First-principles data

1. orthorhombic ZnSiN2 in #33, Rh dopant on a Zn site, on 1 of 8 sublattice sites: GW (G0W0@r2SCAN) calculated widest gap near the Fermi level 2.183 eV, calculated gap between filled and empty levels 2.183 eV
2. Ga4Al2P3As3 in P-4m2: HSE06 calculated widest gap near the Fermi level 1.937 eV, calculated gap between filled and empty levels 1.937 eV
3. tetragonal TiPbO3, C dopant on an O site (1-fold site), on 1 of 18 sublattice sites: Hartree-Fock (remark: doubtful: it relaxed to a cell whose proportions differ from the given one's by over 8%) calculated widest gap near the Fermi level 9.253 eV, calculated gap between filled and empty levels 9.253 eV
4. monoclinic ordered Cd0.25Zn0.75O in #6: r2SCAN calculated widest gap near the Fermi level 0.744 eV, calculated gap between filled and empty levels 0.744 eV; vs measured: Cd0.25Zn0.75O (alloy, P63mc): band gap = 2.46 eV (film, near-band-edge luminescence)
5. CdHg3ZnTe5 in Cm, neutral Te vacancy (site 2 of 5), 30-atom cell: r2SCAN calculated widest gap near the Fermi level 0.355 eV, calculated gap between filled and empty levels 0.355 eV
6. zinc blende InN, Se dopant on a N site, on 1 of 16 sublattice sites: HSE06 calculated widest gap near the Fermi level 0.250 eV, calculated gap between filled and empty levels 0.000 eV; vs measured: undoped InN (zincblende, F-43m): band gap = 0.61 eV (direct)
7. orthorhombic ordered In0.25Ga0.75P0.5As0.5 in #25, neutral vacancy on the P sublattice (next to 2 Ga and 2 In), 32-atom supercell: PBEsol+D3 calculated widest gap near the Fermi level 0.381 eV, calculated gap between filled and empty levels 0.000 eV
8. orthorhombic ZnCu2SiS4 in #31, Ca dopant on a Cu site, on 1 of 8 sublattice sites: HSE06 calculated widest gap near the Fermi level 2.265 eV, calculated gap between filled and empty levels 0.000 eV; vs measured: undoped ZnCu2SiS4 (orthorhombic, wurtzite-derived, Pmn21): band gap = 3.04 eV